We ran PBEsol on L12 Rh3Ta (Pm-3m) and found that its theoretical electronic band gap is 0.0 eV.
We ran HSE06 on BeK2Cs2P2 (R-3m) and found that its theoretical electronic band gap is 2.0 eV.
When ScBiTe3 (C2/m) is calculated with HSE06, the theoretical electronic band gap is 0.8 eV.
We ran PBE on galena (PbS) (+2.4% biaxial strain in the (001) plane) and found that its theoretical electronic band gap is 0.6 eV. Measurements on unstrained PbS (Fm-3m) find a band gap of 0.41 eV (direct).
When AlNaS2 (I-42d) is calculated with HSE06, the theoretical electronic band gap is 4.8 eV.
When CuBiOSe (P4/nmm) is calculated with HSE06, the theoretical electronic band gap is 1.2 eV. Experimentally, CuBiOSe (P4/nmm) has a band gap of 0.8 eV (ZrSiCuAs type, approximate).
When Nb2VHfN4 (P-6m2) is calculated with PBE, the theoretical electronic band gap is 0.0 eV.
When W2ScKO8 (P-3m1) is calculated with HSE06, the theoretical electronic band gap is 5.8 eV.
When GaAs (at 4 GPa) is calculated with PBE0@PBE, the theoretical electronic band gap is 2.4 eV. In the lab, GaAs (cubic, F-43m) at ambient pressure shows a band gap of 1.42 eV (direct).
When Cd2CsBr5 (P31m) is calculated with HSE06, the theoretical electronic band gap is 3.6 eV.
When MnO (Amm2) is calculated with r2SCAN+U, the theoretical electronic band gap is 0.4 eV. Measurements on MnO (Fm-3m) find a band gap of 3.6 eV (298 K).
We ran GW (G₀W₀@r2SCAN) on TaZn2N3 (Cmc21) (start: r²SCAN) and found that its theoretical electronic band gap is 3.6 eV. As measured, TaZn2N3 (alloy, P63mc) has a band gap of 2.4 eV (film, UV-Vis absorption).
When PbBi2Ca (P4/mmm) (+0.5% uniaxial strain along [100]) is calculated with TPSS, the theoretical electronic band gap is 0.0 eV.
We ran HSE06 on AlCuTe2 (I-42d) and found that its theoretical electronic band gap is 2.2 eV. As measured, it has a band gap of 2.06 eV.
When AlBe2Co (I4/mmm) is calculated with r²SCAN, the theoretical electronic band gap is 0.0 eV.
We ran PBEsol on HfTi3CN3 (P4mm) and found that its theoretical electronic band gap is 0.0 eV.